First-principles data

| Compound | Space group | Method | Volume [Å³/atom] | measured |
|---|---|---|---|---|
| Cu1 La1 Se2 | P2₁/c | DFT (PBE) | 24 | volume = 23.06 Å³/atom (diffraction) |